compound & symmetry & case & functional & remark & result & experiment \\
\hline
bixbyite Y$_{2}$O$_{3}$ & - & fluorine substitutional on oxygen paired with a hafnium substitutional on yttrium & DFT-r2SCAN & - & transition level (2+/0) above E$_{v}$ 3.90 eV; acceptor ionization energy (0/-) 4.61 eV; double acceptor level (-/2-) above E$_{v}$ 4.74 eV & - \\
Bi$_{2}$ZrO$_{4}$S & P4/mmm, no. 123 & - & r2SCAN with the gap of HSE06, with independent particles & - & 248 nm k value of the film 1.98; film refractive index at 248 nm 3.33 & - \\
CoO & R$\bar{3}$m, no. 166 & - & DFT-HSE06 & - & calculated minimum direct energy gap 4.24 eV & - \\
Ba$_{2}$TeF$_{2}$ & I4/mmm, no. 139 & - & r2SCAN+rVV10 & - & elastic modulus c$_{11}$ 88.0 GPa; elastic modulus c$_{12}$ 19.8 GPa; elastic modulus c$_{13}$ 31.0 GPa; elastic modulus c$_{33}$ 64.6 GPa; elastic modulus c$_{44}$ 21.5 GPa; elastic modulus c$_{66}$ 19.3 GPa & - \\
InGa$_{6}$P$_{7}$ & R3m, no. 160 & -1% equibiaxial strain in (0001) & DFT-HSE06 & - & V/N 20.8 Å^3/atom & - \\
In2GaAlSbP3 & Pm & - & DFT-PBEsol & - & average electron effective mass 0.14 m_0 & - \\
Cs$_{2}$PbGe & P$\bar{4}$2c, no. 112 & - & DFT-r2SCAN & - & bulk modulus B 11 GPa & - \\
Ta$_{2}$Nb$_{3}$W$_{3}$ & Immm, no. 71 & - & DFT-r2SCAN & - & partial DOS of Ta 5d states at E$_{F}$ per eV and Ta atom 0.84; partial DOS of Nb 4d states at E$_{F}$ per eV and Nb atom 0.57; partial DOS of W 5d states at E$_{F}$ per eV and W atom 0.62 & - \\
Sn$_{0.119}$Ti$_{0.881}$O$_{2}$ & P4$_{2}$/mnm, no. 136 & configurationally random alloy & DFT-r2SCAN & - & V/N 10.6 Å^3/atom & - \\
Ir$_{3}$Zn$_{5}$ & Cmmm, no. 65 & - & DFT-r2SCAN & metallic, and in good metals electrons carry most of the heat & B/G ratio 2.95; longitudinal wave velocity 4.53 km/s; shear sound velocity 2.19 km/s; v$_{m}$ 2.46 km/s; Θ$_{D}$ 306 K; minimum phonon thermal conductivity 0.87 W/m·K & - \\
Ti6AuC4 & Cmcm & - & DFT-r2SCAN & - & Ti 3d electron count per atom (filled states) 2.8; E$_{F}$-referenced center of mass of the occupied Ti 3d partial DOS -2.55 eV; Au 5d electron count per atom (filled states) 9.5; E$_{F}$-referenced center of mass of the occupied Au 5d partial DOS -5.64 eV; C 2p electron count per atom (filled states) 3.4; E$_{F}$-referenced center of mass of the occupied C 2p partial DOS -3.16 eV & - \\
wurtzite-stannite Cu2ZnGeS4 & Pmn21 & Sb on Ge's site, in the growth that favours it most & r2SCAN with HSE06 band edges & - & E$_{form}$ (E$_{F}$ at midgap) 1.60 eV & - \\
C$_{9}$H$_{6}$AuClN$_{3}$PS$_{3}$ & P$\bar{1}$, no. 2 & - & r2SCAN+rVV10 & - & V/N 13.7 Å^3/atom & volume 14.03 Å³/atom (100 K, diffraction) \\
dolomite (CaMg(CO$_{3}$)$_{2}$) & - & - & DD-r2SCANH & - & bandgap difference (lowest direct − fundamental, DD-r2SCANH) 0.51 eV & - \\
Ag$_{2}$Mo$_{2}$O$_{7}$ & P$\bar{1}$, no. 2 & fluorine substitutional on oxygen, 2i position, fractional coordinates 0.17, 0.05, 0.67 & DFT-HSE06 & further charges may be stable & donor level (+/0) above E$_{v}$ 2.14 eV; donor ionization energy (+/0) 0.94 eV & - \\
V$_{5}$Pt & Cmmm, no. 65 & - & DFT-r2SCAN & - & V/N 13.5 Å^3/atom & - \\